{"formula": "TiBr2Cl", "sg": "Amm2, orthorhombic", "case": "under biaxial strain of +1% in the (100) plane", "xc": "HSE06+D3", "calculated smallest direct gap [eV]": 1.712, "E_strain [meV/atom]": 0.324, "mean biaxial stress (tension positive) [GPa]": 0.190}
{"formula": "aluminium oxide (Al2O3)", "sg": "R-3c, rhombohedral", "case": "Ga diffusing interstitially, corundum, 1+ charge state", "xc": "hybrid DFT (HSE06)", "ΔE_m for 3D migration [eV]": 1.83}
{"formula": "AgVOF4", "sg": "P2_1/c, monoclinic", "xc": "DFT (r2SCAN)", "number of electrons in occupied 4d states per Ag atom": 9.9, "band center ε_4d − E_VBM of occupied Ag states [eV]": -0.66, "number of electrons in occupied 3d states per V atom": 2.7, "band center ε_3d − E_VBM of occupied V states [eV]": -4.79, "number of electrons in occupied 2p states per O atom": 4.5, "band center ε_2p − E_VBM of occupied O states [eV]": -3.38}
{"formula": "TiV2Cl6", "sg": "P-31m, trigonal", "case": "temperature: 300, grain: 20", "xc": "Boltzmann equation in r²SCAN+U+rVV10", "average frequency-normalised phonon broadening at 300 K from r2SCAN+U Boltzmann transport calculations [%]": 0.96, "relative contribution of phonon coherences to the lattice thermal conductivity at 300 K (BTE, r2SCAN+U) [%]": 2.07}
{"formula": "ZrNi6Al6", "sg": "Immm, orthorhombic", "xc": "DFT (r2SCAN)", "density of states at the Fermi level [per eV per atom]": 0.48}
{"formula": "jervisite (NaScSi2O6)", "case": "holes in the valence band", "xc": "HSE06 + spin-orbit coupling", "Seebeck coefficient (1e+18 cm⁻³ doping, 300 K) [μV/K]": 594, "Seebeck coefficient (1e+19 cm⁻³ doping, 300 K) [μV/K]": 397, "Seebeck coefficient (1e+20 cm⁻³ doping, 300 K) [μV/K]": 211, "Seebeck coefficient (1e+21 cm⁻³ doping, 300 K) [μV/K]": 86}
{"formula": "vanadium(IV) sulfate (V(SO4)2)", "sg": "C2/m, monoclinic", "xc": "r²SCAN+U+rVV10", "N_v at 300 K [per cm³]": 2.2e+21, "separation of the two highest valence bands in the VBM spin channel [eV]": 0.03, "energy separation between the spin-up and spin-down valence-band maxima [eV]": 0.16}
{"formula": "AgAuSnSe4", "sg": "Imma, orthorhombic", "xc": "r²SCAN+rVV10", "density of states at the Fermi level with spin-orbit coupling [per eV per atom]": 0.28}
{"formula": "stannite-type CuZn2InS4", "xc": "r²SCAN, harmonic", "minimum optical phonon frequency at q = 0 (r2SCAN, imaginary given as negative) [cm-1]": 83, "r2SCAN maximum zone-center phonon frequency without the nonanalytic correction [cm-1]": 337, "DFT (r2SCAN) frequency of the lowest-lying period-doubling lattice mode (imaginary taken as negative) [cm-1]": 58, "r2SCAN most negative phonon frequency (0 if no imaginary modes) [cm-1]": 0, "upper limit of the r2SCAN phonon spectrum [cm-1]": 352, "average phonon frequency ⟨ω⟩ calculated with r2SCAN [cm-1]": 202}
{"formula": "stannic oxide (SnO2)", "sg": "Fd-3m, cubic", "case": "(001) facet, 6.7 Å thick film", "xc": "DFT-PBEsol", "CBM depth below vacuum [eV]": 5.17, "experimental value": "SnO2 (P42/mnm): surface electron affinity = 4.8 eV"}
{"formula": "MgGa5", "sg": "Cmmm, orthorhombic", "xc": "DFT (r2SCAN)", "Ga 4s PDOS at E_F (states/eV/Ga atom)": 0.12, "Ga 4p PDOS at E_F (states/eV/Ga atom)": 0.27}
{"formula": "Hf7ZrO16", "sg": "I-4m2, tetragonal", "case": "V_Hf^{0} defect, 2a site (0, 0, 0), Hf-rich conditions", "xc": "DFT (r2SCAN)", "E_f [eV]": 14.50}
{"formula": "Na2CaV4O12", "sg": "P4/nbm", "case": "at 300 K", "xc": "DFT (r2SCAN)", "κ_L along a [W m⁻¹ K⁻¹]": 2.1, "phonon thermal conductivity along b [W m⁻¹ K⁻¹]": 2.1, "κ_L along c [W m⁻¹ K⁻¹]": 2.1}
{"formula": "CdZnAs2P2", "sg": "C222_1, orthorhombic", "xc": "DFT (r2SCAN)", "B_0 [GPa]": 54}
{"formula": "Y2IrSb", "sg": "Amm2", "xc": "DFT (r2SCAN)", "number of electrons in occupied 4d states per Y atom": 2.0, "occupied Y 4d band center relative to the Fermi level [eV]": -2.12, "number of electrons in occupied 5d states per Ir atom": 8.2, "occupied Ir 5d band center relative to the Fermi level [eV]": -1.94, "number of electrons in occupied 5s states per Sb atom": 1.5, "occupied Sb 5s band center relative to the Fermi level [eV]": -9.84}
{"formula": "MgIr4NiGa2", "sg": "P4/mmm, tetragonal", "case": "V_Ga^{0} defect (site 2 of 2), 32 atoms/cell", "xc": "PBEsol+DMFT", "maximum long-time d-shell magnetic moment in the paramagnetic phase [μ_B]": 0.345, "maximum instantaneous local moment of a d shell [μ_B]": 1.102}
{"formula": "Ti2Ta9S2", "sg": "I4/mmm, tetragonal", "xc": "DFT (r2SCAN)", "G-modulus [GPa]": 55, "elastic modulus [GPa]": 137}
{"formula": "TaVMo", "sg": "Imma, orthorhombic", "case": "under +1.2% shear between [010] and [001]", "xc": "MACE-MPA-0 (machine-learned potential)", "E_strain [meV/atom]": 0.643, "shearing stress (τ) [GPa]": 1.082}
{"formula": "TaIr", "case": "(101) film, about 11 Å thick ({210} on the underlying cubic axes), with Pd for the outermost Ir", "xc": "DFT (LDA)", "E_vac − E_F [eV]": 4.55}
{"formula": "Sr3ZnCoO6", "sg": "C2/c, monoclinic", "xc": "r²SCAN+U", "remark": "One compound that might be among its lowest competing phases, Sr5Co4O12 (from the Materials Project, space group P-3c1, with 126 atoms in its primitive cell), went uncalculated, so the energy above the hull may be too low", "E above hull [meV/atom]": 0.0}
{"formula": "Np(BH4)3", "sg": "Fm-3c, cubic", "case": "237Np Mössbauer spectrum", "xc": "DFT (r2SCAN)", "δ(Np) relative to NpAl2 [mm/s]": 28, "neptunium nuclear quadrupole coupling e²Qq [mm/s]": 0.00}
{"formula": "Nb2Mo2SeTe7", "sg": "P3m1, trigonal", "xc": "PBEsol+DMFT", "maximum long-time d-shell magnetic moment in the paramagnetic phase [μ_B]": 0.284, "maximum instantaneous local moment of a d shell [μ_B]": 1.805, "quasiparticle mass renormalization": 1.148}
{"formula": "LiBaTl4", "sg": "Cmcm, orthorhombic", "xc": "DFT (r2SCAN)", "Ba 5d PDOS at E_F (states/eV/Ba atom)": 0.55, "Tl 6s PDOS at E_F (states/eV/Tl atom)": 0.062, "Tl 6p PDOS at E_F (states/eV/Tl atom)": 0.44}
{"formula": "NaLiHfTe3", "sg": "P21/m", "xc": "r²SCAN+rVV10", "EFG V_zz (Na) [×10²¹ V/m²]": 0.48, "Na-site field-gradient asymmetry parameter": 0.50, "magnitude of the Na quadrupole coupling constant [MHz]": 1.21, "maximum sodium nuclear quadrupole resonance (NQR) frequency [MHz]": 0.629, "EFG V_zz (Li) [×10²¹ V/m²]": -0.034, "Li-site field-gradient asymmetry parameter": 0.39}